First-principles data

Crystal  Symmetry  System  Functional  Remark  Result  observed
monoclinic K3AgZr2Se6  C2/m  -  r²SCAN+rVV10  -  energy above the ground-state hull 28 meV per atom; cohesion energy 4.24 eV per atom; ρ_calc 4.63 g cm⁻³  -
orthorhombic BaSi2O5  Cmce  -  HSE06 hybrid DFT  -  theoretical band gap 5.9 eV  -
triclinic ZnP  P-1  300 K  r2SCAN meta-GGA  -  lattice thermal conductivity (kL) 6.8 W m⁻¹ K⁻¹; isotopically pure lattice thermal conductivity 7.0 W m⁻¹ K⁻¹; phonon thermal conductivity for a grain size of 100 nm 4.0 W m⁻¹ K⁻¹; thermal diffusivity due to phonons 3.4 mm²/s; CV/V 2.04 MJ/(m³ K); heat-capacity-weighted phonon–phonon linewidth in per cent of frequency 2.4  -
orthorhombic ordered Mg0.5Cd0.5NpO4  Cmmm  -  r²SCAN+U  -  modulus of the Np atomic spin moment with SO coupling 0.88 Bohr magnetons  -
orthorhombic NbRuPd2  Pmma  -  r2SCAN meta-GGA  -  Fermi-level density of states 0.61 per eV per atom  -
tetragonal ordered Mg0.5Hg0.5SnP2  I-4  Li_Mg  DD-RSH-CAM  -  (0/−) defect level above the top of the valence band 0.03 eV; (0/−) defect level below the bottom of the conduction band 1.35 eV  -
wurtzite GaN  P63mc  Al on Ga's site next to Ca on Ga's site  HSE06 hybrid DFT  -  (+/0) defect level above the top of the valence band 0.05 eV; (+/0) defect level below the bottom of the conduction band 3.15 eV; (0/−) defect level above the top of the valence band 0.48 eV; (0/−) defect level below the bottom of the conduction band 2.72 eV  -
tetragonal MgZrSb  P4/nmm  -  WC  -  density of states within about 0.2 eV of the Fermi energy 0.290 states/eV per atom  -
rhombohedral Sc8CTe3Se3  R-3m  -  r2SCAN meta-GGA  -  absorptive part of the interband relative permittivity at 3 eV 6.1; absorptive part of the interband relative permittivity at 5 eV 7.7  -
monoclinic Cu2MgSiTe3S  Cm  holes  HSE06+SOC  -  maximum PF/τ at 300 K 10 ×10¹⁰ W/(m K² s); maximum PF/τ at 600 K 34 ×10¹⁰ W/(m K² s); maximum PF/τ at 900 K 56 ×10¹⁰ W/(m K² s)  -
monoclinic Cu2CdSiS3Te  Cm  -  DFT (PBEsol)  -  atomic volume 21 Å³ per atom  -
orthorhombic Sr2LaGaO5  Fmmm  -  r²SCAN shifted to the HSE06 gap  -  photon energy at which the direct absorption coefficient reaches 1 μm⁻¹ 5.30 eV; theoretical excess of the optical onset over the energy gap 0.31 eV; photon energy at which the direct absorption coefficient reaches 10 μm⁻¹ 6.19 eV; direct optical absorption coefficient α at λ = 589 nm 0.00 per μm; theoretical maximum power conversion efficiency of a 0.5 μm thick solar cell from direct absorption 0.0 %  -
cubic Ni2InO4  Fd-3m  -  r2SCAN meta-GGA  -  atomic volume 11 Å³ per atom  -
Tb3Fe5O12  Ia-3d  -  HSEsol  4f levels left out  theoretical band gap 3.0 eV  -
monoclinic Ce(CN2)Br  P21/m  -  r2SCAN meta-GGA  -  me* (DOS) 40 mₑ; electron effective density of states (Nc) at 300 K 6.3e+21 cm⁻³; CB1–CB2 separation within the CBM spin channel 0.00 eV; effective hole mass for density of states calculations 40 mₑ; valence band effective density of states Nv at 300 K 6.3e+21 cm⁻³; energy separation to the next valence band of the same spin 0.00 eV  -
α-cristobalite GeO2  P41212  +3% biaxial strain in the (110) plane  r2SCAN meta-GGA  -  atomic volume 15 Å³ per atom  unstrained GeO2 (P42/mnm): volume = 9.20 Å³/atom (diffraction)
tetragonal ErSb2O4Cl  P4/mmm  -  r2SCAN meta-GGA  -  average electron effective mass 0.29 mₑ  -
1T-TiTe2  P-3m1  -0.5% uniaxial strain along [11-20]  rVV10  -  atomic volume 28 Å³ per atom  unstrained TiTe2 (P-3m1): volume = 26.76 Å³/atom (diffraction)
YZrSbO6  P-31c  -  r2SCAN meta-GGA  -  K/G 2.10; longitudinal sound velocity 6.74 km/s; S-wave velocity VS 3.64 km/s; average speed of sound 4.06 km/s; Debye temperature 510 K; glass limit of κ_lat 1.4 W m⁻¹ K⁻¹  -
triclinic Mn2Si4O11  P-1  -  HSE06 hybrid DFT  -  theoretical lowest direct bandgap 3.91 eV  -
orthorhombic PdTa2O6  Immm  -  HSE06 hybrid DFT  -  theoretical band gap 2.1 eV  -
hexagonal CePdZn  P-62m  -  r2SCAN meta-GGA  -  Vzz at the Zn nucleus 1.98 ×10²¹ V/m²; asymmetry parameter η of the Zn EFG tensor 0.47; size of the Zn NMR quadrupolar coupling CQ 5.84 MHz; max. NQR freq. (Zn) 1.69 MHz  -
monoclinic Tl3ErBr6  C2  -  r²SCAN+rVV10  -  me* (DOS) 0.69 mₑ; electron effective density of states (Nc) at 300 K 1.4e+19 cm⁻³; energy offset of the second conduction band from the first 0.89 eV; effective mass of holes 1.2 mₑ; effective hole mass for density of states calculations 1.7 mₑ; valence band effective density of states Nv at 300 K 5.7e+19 cm⁻³  -
Rb2Ag2VTe4  C222  -  r²SCAN+rVV10  -  density of states at the Fermi energy including spin-orbit interaction 0.26 per eV per atom  -
triclinic C12H9AgN4O3  P-1  -  r²SCAN+rVV10  -  mh* (3° from a) 2.4 mₑ; m*h (21° off [111]) 5.1 mₑ; m*h (11° off [01−1]) 8.6 mₑ  -
monoclinic BaPd3As2  C2/m  -  r2SCAN meta-GGA  -  absorptive part of the interband relative permittivity at 0.5 eV 68; absorptive part of the interband relative permittivity at 0.75 eV 45; absorptive part of the interband relative permittivity at 1 eV 36; absorptive part of the interband relative permittivity at 1.25 eV 25; absorptive part of the interband relative permittivity at 1.5 eV 16; absorptive part of the interband relative permittivity at 2 eV 10  -
orthorhombic TiSi2O6  Pbca  -  r2SCAN meta-GGA  -  Si–O nearest-neighbor distance 1.62 Å; Ti–O nearest-neighbor distance 1.80 Å  -
Pd4Se  P-421c  -  r2SCAN meta-GGA  -  C11 204 GPa; C12 117 GPa; C13 130 GPa; C33 183 GPa; C44 40.0 GPa; C66 46.1 GPa  -
rhombohedral MgIn12Ga6  R-3  -  r2SCAN meta-GGA  -  Ga–Ga nearest-neighbor distance 2.71 Å; In–Ga nearest-neighbor distance 2.90 Å; Mg–In nearest-neighbor distance 3.04 Å  -
Ta10Ge7  P-31m  -  r2SCAN meta-GGA  -  Ta 5d PDOS at EF (states/eV/Ta atom) 0.66; Ge 4s PDOS at EF (states/eV/Ge atom) 0.015; Ge 4p PDOS at EF (states/eV/Ge atom) 0.10  -
Pb(111)/V2C(110) interface  -  -  r²SCAN+rVV10  -  work of interfacial separation per unit area 2.20 J m⁻²; work of adhesion (capped at twice the metal surface energy) 0.93 J m⁻²; contact angle θ 0 deg; metal–substrate distance 1.89 Å  -
Ni(UO2)2(AsO4)2·12H2O  P-1  -  r²SCAN+U+rVV10  -  modulus of rigidity 14.1 GPa; Young's modulus of elasticity 36.2 GPa; transverse contraction ratio 0.28; ρ_calc 3.37 g cm⁻³; bulk modulus 27.6 GPa; elastic anisotropy index Aᵁ 1.8  -